DFT results

compound; space group; case; method; remark; result; lab value
ilmenite-type MgGeO3; R-3; +1.5% biaxial strain in the (10-10) plane; rigid-ion Morse (force field); -; average volume per atom 10.1 Å³ per atom; unstrained MgGeO3 (R-3): volume 9.67 Å³/atom (diffraction)
CuCoCl₃I; P1, No. 1; -; LDA; -; magnetic moment 0.66 Bohr magnetons per atom; -
Mg₂ZnAl₆; C2/m, No. 12; -; HSE; -; density of states within about 0.2 eV of the Fermi energy 0.304 states/eV per atom; -
Ba₄Nb₂TeO₁₂; R3m, No. 160; N substitutional on O (N_O), site multiplicity 9, Wyckoff letter b, coordinates 0.17, 0.83, 0.33; r²SCAN with HSE06 band edges; -; "acceptor ionization energy (0/1-) 1.58 eV; trap depth Ec − Et (0/1-) 2.85 eV"; -
Co₈Ga(001) surface; I4/mmm, No. 139; 3.5-Å-thick slab; HISS; doubtful: the cells may be in different spin or electronic states, so their differences needn't come from the stated change; work function Φ 4.15 eV; -
Au₆ZnGe₂; C2/m, No. 12; -; r²SCAN; -; "5d-projected local density of states at the Fermi level per eV per gold atom 0.096; 3d-projected local density of states at the Fermi level per eV per zinc atom 0.007; 4s-projected local density of states at the Fermi level per eV per germanium atom 0.079; 4p-projected local density of states at the Fermi level per eV per germanium atom 0.49"; -
LaSc(BH₄)₆; Fm3̄, No. 202; -; r²SCAN; -; "density 1.35 g/cc; decomposition energy (negative if stable) -1 meV per atom; cohesive energy of the solid 3.47 eV atom⁻¹"; -
Rb₂ThPuSe₄; P2/m, No. 10; -; r²SCAN+rVV10; -; "6d-projected local density of states at the Fermi level per eV per thorium atom 0.39; 5f-projected local density of states at the Fermi level per eV per thorium atom 0.088; 6d-projected local density of states at the Fermi level per eV per plutonium atom 0.30; 5f-projected local density of states at the Fermi level per eV per plutonium atom 1.62; 4p-projected local density of states at the Fermi level per eV per selenium atom 0.026"; -
PuSbO₅; C2/c, No. 15; -; r²SCAN; -; abs(m_spin) on Pu (SOC) 2.50 μB; -
CaYAgIn; F4̄3m, No. 216; Pb substitutional on In (Pb_In), 1-in-8 replacement; r²SCAN; -; density of states within about 0.4 eV of the Fermi energy 0.460 states/eV per atom; -
Fr₂Na₃I₅; C2/m, No. 12; -; r²SCAN+rVV10; -; "convex hull distance ΔE_hull 40 meV per atom; density 4.41 g/cc; SOC-corrected formation energy -1.528 eV atom⁻¹"; -
TaCu₂Al; P4/mmm, No. 123; -; r²SCAN+SOC; doubtful; density of states within about 0.2 eV of the Fermi energy 0.448 states/eV per atom; -
PaPoO; P4/nmm, No. 129; -; r²SCAN+rVV10; -; "Pa atomic magnetic moment μ(Pa) 0.79 μB; Po atomic magnetic moment μ(Po) -0.07 μB; O atomic magnetic moment μ(O) -0.03 μB"; -
Fm-3m Ag(111) on C2/m NiPS3(001); -; -; r²SCAN+rVV10 with HSE06 band edges; this method failed a lab check: a barrier's change between two metals on one substrate; "electron barrier height 0.961 eV; hole barrier height 2.03 eV"; -
C₁₁H₁₆N₂O₃; P1̄, No. 2; -; r²SCAN+rVV10; -; "per-atom electron population of the occupied C(2p) states 2.7; barycentre of the filled part of the C 2p band referenced to the valence band edge Ev -5.67 eV; per-atom electron population of the occupied H(1s) states 0.7; barycentre of the filled part of the H 1s band referenced to the valence band edge Ev -5.77 eV; per-atom electron population of the occupied O(2p) states 4.5; barycentre of the filled part of the O 2p band referenced to the valence band edge Ev -4.06 eV"; -
Fd-3m Si(100) on R-3 Ba2BiSbO6(01-12); -; -; r²SCAN+rVV10; -; shortest nearest-neighbour distance across the interface 1.65 Å; -
NaBa₂TcH₆; Fm3̄m, No. 225; -; r²SCAN; -; max. NQR freq. (H) 0.043 MHz; -
InP (indium monophosphide); -; -; GGA-PBEsol; -; "average κL at 300 K 65.87 W/(m K); isotropic average of the lattice thermal conductivity tensor at 300 K in the absence of isotopic disorder 66.59 W/(m K)"; thermal conductivity 0.68 W/(cm K) (300 K, n-type)
PtAu₂Al; I4/mcm, No. 140; -; HSE; -; average volume per atom 16.0 Å³ per atom; -
Ba(AsF6)2; P1; holes; r²SCAN+SOC; The holes are so heavy that they may hop rather than move in bands, which the calculation assumes; "S at carrier concentration 1e+18 cm⁻³ and T = 600 K 868 μV K⁻¹; S at carrier concentration 1e+19 cm⁻³ and T = 600 K 670 μV K⁻¹; S at carrier concentration 1e+20 cm⁻³ and T = 600 K 471 μV K⁻¹; S at carrier concentration 1e+21 cm⁻³ and T = 600 K 272 μV K⁻¹"; -
HfGeO₄ (hafnium germanate); Cmmm, No. 65; under biaxial strain of -2.4% in the (100) plane; GGA-PBEsol; -; average volume per atom 10.6 Å³ per atom; unstrained HfGeO4 (I41/a): volume 10.34 Å³/atom (diffraction)
CsTl₂CrCl₆; P2₁/c, No. 14; -; r²SCAN+U+rVV10; -; "electric field gradient (EFG) Vzz at cesium nuclei -8.14 ×10²¹ V/m²; asymmetry parameter of the electric field gradient at Cs 0.93; absolute value of the nuclear quadrupole coupling constant of cesium 0.675 MHz; max. NQR freq. (Cs) 0.131 MHz; electric field gradient (EFG) Vzz at thallium nuclei -3.58 ×10²¹ V/m²; asymmetry parameter of the electric field gradient at Tl 0.99"; -
Sc2Ir2Zn; Immm; -; r²SCAN; -; "electric field gradient (EFG) Vzz at scandium nuclei -3.73 ×10²¹ V/m²; asymmetry parameter of the electric field gradient at Sc 0.08; absolute value of the nuclear quadrupole coupling constant of scandium 19.8 MHz; max. NQR freq. (Sc) 4.25 MHz; electric field gradient (EFG) Vzz at zinc nuclei 11.7 ×10²¹ V/m²; asymmetry parameter of the electric field gradient at Zn 0.54"; -
BaBiO₃ (barium bismuth oxide); C2/m, No. 12; -; r²SCAN; -; "shear elastic modulus 44.9 GPa; elastic modulus (E) 110 GPa; Poisson's coefficient ν 0.23; density 7.72 g/cc; bulk modulus B 61.6 GPa; universal anisotropy index A^U 0.59"; BaBiO3 (orthorhombic): density 7.88 g/cm³